Computed values

Q: What does r2SCAN+U give for Sr2CrOsO6 [P4/mbm]?
A: The largest local moment is 2.27 μB, the saturation magnetic polarisation Js is 0.00 T, the magnitude of the spin polarization at the Fermi level is 0.0 % and the energetic preference for ferromagnetism over the lowest-lying alternative ordering is -178 meV per magnetic atom.
As measured, Sr2CrOsO6 (R-3) has an ordered moment of 2.03 μB (for Cr, give or take 0.3, at 2 K, by neutron diffraction, on a powder). As measured, Sr2CrOsO6 (R-3) has a saturation moment per atom of 0.022 μB (polycrystal, 4.5 K, vibrating-sample magnetometry up to 35 T).

Task: estimate the GGA-PBE result for Ac2Co17 [R-3m].
Answer: largest local moment 1.73 μB, saturation magnetic polarisation Js 1.16 T, magnitude of the spin polarization at the Fermi level 75 % and energetic preference for ferromagnetism over the lowest-lying alternative ordering 224 meV per magnetic atom

Task: estimate the r²SCAN result for NaFe2As2 [I4/mmm].
Answer: largest local moment 2.88 μB, saturation magnetic polarisation Js 0.00 T, magnitude of the spin polarization at the Fermi level 0.0 % and energetic preference for ferromagnetism over the lowest-lying alternative ordering -202 meV per magnetic atom

Task: estimate the r²SCAN result for Gd2Ru3Os2Ga9 [I4/mmm].
Answer: largest local moment 7.06 μB, saturation magnetic polarisation Js 0.00 T, magnitude of the spin polarization at the Fermi level 0.0 % and energetic preference for ferromagnetism over the lowest-lying alternative ordering -9.6 meV per magnetic atom

Q: What does r²SCAN give for PtRhO4 [Cmmm] (remark: the magnetic order is undecided)?
A: The largest local moment is 0.32 μB, the saturation magnetic polarisation Js is 0.16 T, the magnitude of the spin polarization at the Fermi level is 50 % and the energetic preference for ferromagnetism over the lowest-lying alternative ordering is 0.1 meV per magnetic atom.

Task: estimate the r²SCAN result for L12 Fe3Pt.
Answer: largest local moment 3.11 μB, saturation magnetic polarisation Js 2.08 T, magnitude of the spin polarization at the Fermi level 77 % and energetic preference for ferromagnetism over the lowest-lying alternative ordering 118 meV per magnetic atom
Measurements on it find an ordered moment of 2.7 μB (ordered fcc, for Fe) and a saturation moment per atom of 2.15 μB.

Task: estimate the r2SCAN+rVV10 result for TlCuMn2Te3 [Cmme].
Answer: largest local moment 4.15 μB, saturation magnetic polarisation Js 0.00 T and energetic preference for ferromagnetism over the lowest-lying alternative ordering -173 meV per magnetic atom

Q: What does r2SCAN+rVV10 give for Cs2MnI6 [Fm-3m] (remark: the magnetic order is undecided)?
A: The largest local moment is 3.65 μB, the saturation magnetic polarisation Js is 0.10 T, the magnitude of the spin polarization at the Fermi level is 38 % and the energetic preference for ferromagnetism over the lowest-lying alternative ordering is 2.4 meV per magnetic atom.

Q: What does r²SCAN give for double perovskite Sr2ScReO6?
A: The largest local moment is 0.89 μB, the saturation magnetic polarisation Js is 0.00 T and the energetic preference for ferromagnetism over the lowest-lying alternative ordering is -8.7 meV per magnetic atom.

Task: estimate the r2SCAN+U result for Ni2FeOF5 [Pmn21] (remark: the magnetic order is undecided).
Answer: largest local moment 3.87 μB and saturation magnetic polarisation Js 0.00 T

Task: estimate the r²SCAN result for Li2Mn5Ga5 [P4/mmm].
Answer: largest local moment 3.67 μB, saturation magnetic polarisation Js 0.26 T, magnitude of the spin polarization at the Fermi level 4 % and energetic preference for ferromagnetism over the lowest-lying alternative ordering -79 meV per magnetic atom

Task: estimate the r2SCAN+U result for silver nickelate (AgNiO2) [R-3m].
Answer: largest local moment 1.52 μB, saturation magnetic polarisation Js 0.25 T, magnitude of the spin polarization at the Fermi level 100 % and energetic preference for ferromagnetism over the lowest-lying alternative ordering 33 meV per magnetic atom
In experiments on AgNiO2 (2H delafossite, charge-ordered tripled cell, P6322), the ordered moment is 1.552 μB (for Ni, 4 K, neutron powder diffraction).